Computed values

[r2SCAN+U] Li4Cr3V3W2O16 [P1]: E above hull = 25 meV atom⁻¹, ρ_calc = 5.59 g/cm3
[r²SCAN] B19 VPt [Pmma]: C11 = 429 GPa, C12 = 81.1 GPa, C13 = 151 GPa, C22 = 483 GPa, C23 = 109 GPa, C33 = 413 GPa
[r²SCAN] La4In3Si [Pmm2]: g(EF) = 0.51 per eV per atom
[r²SCAN] Ca3Cu6Al2 [Im-3m]: Im ε_inter at ħω = 0.5 eV = 64, Im ε_inter at ħω = 0.75 eV = 41, Im ε_inter at ħω = 1 eV = 25, Im ε_inter at ħω = 1.25 eV = 21, Im ε_inter at ħω = 1.5 eV = 22, Im ε_inter at ħω = 2 eV = 9.9
[SCAN] zinc-blende CdSe [F-43m], +2.4% (110) biaxial strain, out-of-plane dimension fixed: computed band gap Eg = 0.78 eV; vs experiment: unstrained CdSe (zincblende, F-43m): band gap 1.7 eV (300 K)
[DD-r2SCANH] Ca2SnI6 [C2/m]: computed minimum vertical band gap = 3.978 eV
[r²SCAN] TiNi12 [I4/mmm]: formation energy per atom = 0.02 eV atom⁻¹
[r2SCAN+rVV10] GdBiO2I2 [P4mm]: E above hull = 12 meV atom⁻¹, cohesive energy per atom = 4.61 eV atom⁻¹, ρ_calc = 7.43 g/cm3, formation energy per atom including spin-orbit coupling = -1.958 eV atom⁻¹
[r²SCAN] DyOsB2 [Pnma]: TCR at 300 K = 0.42 % per K, resistivity ρ at T = 77 K = 22 μΩ-cm, ρ_wire (8 nm, 300 K, best of three axes) = 160 μΩ-cm, current-weighted carrier mean free path ℓ (300 K) = 2.3 nm, Drude relaxation time at 300 K = 8.3 fs, electronic thermal conductivity κe at 300 K estimated using the Wiedemann-Franz law = 4.5 W/(m K)
[r²SCAN] cubic ye'elimite (Ca4Al6O12(SO4)): principal EFG component Vzz at the Ca site = 3.70 ×10²¹ V/m², quadrupole asymmetry parameter for calcium = 0.00, magnitude of CQ(Ca) = 3.65 MHz, highest-frequency Ca NQR line = 0.783 MHz, principal EFG component Vzz at the Al site = 1.61 ×10²¹ V/m², quadrupole asymmetry parameter for aluminum = 0.00
[r2SCAN+rVV10] In(110) deposited on Mo5Si3(110): work of separation = 2.40 J/m², closest atomic contact across the interface = 2.83 angstrom, work function difference (film minus the substrate) = -0.38 eV
[r²SCAN] Ruddlesden-Popper K3Zn2F7, +2.4% (100) biaxial strain: E(ε) − E(0) = 5.833 meV atom⁻¹, mean in-plane stress σ∥ (positive = tensile) = 2.554 GPa
[r2SCAN+rVV10] Pna21 ZnCl2(010) on P4/nmm LaCuOS(001): work of separation = 0.82 J/m², closest atomic contact across the interface = 2.32 angstrom, interface dipole potential = 1.24 eV
[r2SCAN+rVV10] amorphous CaO-doped SiO2 (10 mol% CaO) (remark: a learned potential made the glass; the cells have voids): density d = 2.32 g/cm3
[rVV10] C6H10O3 [P32], under 6 GPa pressure: cell volume per atom = 6.8 Å³ per atom; vs experiment: C6H10O3 (P32) at ambient pressure: volume 8.81 Å³/atom (180 K, diffraction)
[r²SCAN] Sr2Ni2Ir [Immm]: N_4d(EF) of Sr in states/(eV·Sr atom) = 0.18, N_3d(EF) of Ni in states/(eV·Ni atom) = 0.62, N_5d(EF) of Ir in states/(eV·Ir atom) = 0.84
[r2SCAN+rVV10] amorphous Ta2O5-GeO2-Al2O3 (44.3 mol% Ta2O5 and 8.4 mol% Al2O3, balance GeO2) (remark: a learned potential made the glass; this method failed its lab check; its conductivities tend to be low): κAF at 300 K = 0.638 W/(m K), thermal diffusivity coefficient at 300 K = 0.295 mm²/s
[r2SCAN with HSE06 band edges] Ca4TiN4 [P-1], N vacancy (VN), 2i site at (0.03, 0.29, 0.89), under the growth conditions most favorable for the defect (remark: further charges may be stable): formation energy ΔEf with the Fermi level at the center of the bandgap = 0.14 eV
[HSE] V2MoO8 [Cmm2]: computed lowest direct bandgap = 2.61 eV
[r²SCAN] Y5Pd2Al4 [Pbam]: 450 nm reflectance = 52 %, 550 nm reflectance = 54 %, 633 nm reflectance = 54 %, 650 nm reflectance = 55 %
[r2SCAN + spin-orbit coupling] AgHgVO4 [C2]: undoped electrical conductivity over relaxation time at 900 K = 0.00035 ×10¹⁸ per Ω m s
[HSE12s] ordered Sr0.75Ca0.25Cl2 [I4/mmm]: frequency of the lowest Γ-point optical mode (negative values denote imaginary frequencies) = 31.62 1/cm
[r2SCAN+U+rVV10] MnCH3PO3·H2O(010) surface [Pmn21]: valence band maximum below the vacuum level = 5.05 eV
[HSE] Zr6Nb [R-3]: computed band gap Eg = 0.00 eV